r2SCAN+rVV10 predicts that hexagonal AuSn(101̄0) grown on cubic CrN(100) (remark: this method failed a lab check: work of separation) has an ideal work of separation of 1.13 J/m2.
DFT-r2SCAN predicts that Y₄Ni₃Ge₁₂ (Pmm2) has a mean Y Bader volume of 15.5 Å3, a mean Ni Bader volume of 14.2 Å3 and a mean Ge Bader volume of 20.5 Å3.
r2SCAN+rVV10 predicts that Sr₁₉In₈N₇ (Fm3̄m) has a calculated VBM–CBM gap of 0.00 eV.
DFT-r2SCAN gives CaNi₄In₂ (I4/mcm) a modulus of the nickel nuclear quadrupole coupling e²Qq/h of 5.75 MHz, a highest-frequency Ni NQR line of 3.02 MHz, an EFG Vzz (In) of 12.5 ×10²¹ V/m², an In-site field-gradient asymmetry parameter of 0.24, a modulus of the indium nuclear quadrupole coupling e²Qq/h of 233 MHz and a highest-frequency In NQR line of 38.7 MHz.
MS2 predicts that Sr₂CuAuO₄ (C2/m) (remark: doubtful: it includes the strain energy of another functional's geometry) has a formation enthalpy of -1.55 eV/atom.
r2SCAN with spin–orbit coupling gives TmBi2O4Cl (P4/mmm) an undoped electrical conductivity over relaxation time at 900 K of 0.00013 ×10¹⁸ per Ω m s.
DFT-r2SCAN predicts that ordered CaGa₀.₅Al₁.₅ (R3̄m) has a dNN(Al–Al) of 2.79 Å, a closest Ga–Al contact distance of 2.82 Å and a closest Ca–Ga contact distance of 3.28 Å.
Measurements on unstrained MgTiO3 (R-3) find a volume of 10.26 Å³/atom (diffraction). DFT-r2SCAN gives LiNbO3-type MgTiO₃ (-1% biaxial strain in the (0001) plane) an average volume per atom of 10.1 Å3/atom.
r2SCAN+rVV10 with HSE06 band edges gives a film of cubic BaS(100) on hexagonal InGaO₃(101̄2) a valence band offset (film relative to the substrate) of 2.31 eV and a conduction band offset (film relative to the substrate) of 2.08 eV.
r2SCAN with hybrid band edges predicts that the interface between a-La₀.₇Al₀.₃O₁.₅ and 4H-SiC (remark: a learned potential made the glass) has a valence band offset (semiconductor relative to the insulator) of 1.96 eV.
r2SCAN+U predicts that NiRhF₆ (P312) has a magnetization M of 0.38 Bohr magnetons per atom.
DFT (LDA) predicts that LuAgTe₂ (P3̄m1) (remark: doubtful: it includes the strain energy of another functional's geometry) has a formation enthalpy of -0.76 eV/atom.
DFT-r2SCAN gives CaPt₅ (P6/mmm) a compression modulus of 186 GPa.
DFT-HSE06 gives Ru₃Al₅ (P2/m) a softest optical mode frequency at q = 0 (negative if unstable) of 69.59 cm⁻¹.
r2SCAN+rVV10 predicts that Fr₂VTeSe₂ (C2/m) has an effective mass of electrons of 5.60 mₑ.
DFT-r2SCAN gives Sc₈CuIn₃ (P6₃mc) an average volume per atom of 22.2 Å3/atom.
DFT-r2SCAN gives Y₃Mg₂Au₃ (P6₃/mcm) a formation enthalpy of -0.77 eV/atom.
DFT-r2SCAN gives CdCoO₂ (R3̄m) a maximum local magnetic moment of 2.57 μB, a saturation magnetization of 0.00 T, an abs(P(EF)) of 0.00 % and an energetic preference for ferromagnetism over the lowest-lying alternative ordering of -8.2 meV per magnetic atom.
r2SCAN with spin–orbit coupling gives electrons in YNbRh2Sb2 (Pmn21) (remark: The undoped crystal's own electrons and holes change the coefficient by 10 μV/K or more up to 10¹⁸ per cm³ at 600 K and up to 10¹⁹ at 900 K, and the second set's often at heavier doping and lower temperature too. Those values hang on the gap, and on giving electrons and holes the same relaxation time. HSE06 gives these bands a gap of 1.07 eV) a maximum power factor divided by relaxation time at 300 K of 7.7 ×10¹⁰ W/(m K² s), a maximum power factor divided by relaxation time at 600 K of 19 ×10¹⁰ W/(m K² s) and a maximum power factor divided by relaxation time at 900 K of 30 ×10¹⁰ W/(m K² s).
r2SCAN+U gives NiGeF₄ (Pmn2₁) an energy above the ground-state hull of 173 meV per atom and a D_calc of 3.78 g/cc.
r2SCAN+rVV10 predicts that B2 HoMg(110) grown on orthorhombic Sb₂S₃(101), fit 2 (remark: this method failed a lab check: work of separation) has an ideal work of separation of 2.50 J/m2.
DFT-r2SCAN gives RbNa₂PbF₈ (P2/m) a magnetization M of 0.00 Bohr magnetons per atom.
DFT-PBEsol gives Pd₂NiSi₂ (P3m1) an average volume per atom of 15.1 Å3/atom.
DFT-r2SCAN gives Na₃ScBr₆ (P3̄1c) a modulus of rigidity (G) of 7 GPa and an elastic modulus (E) of 20 GPa.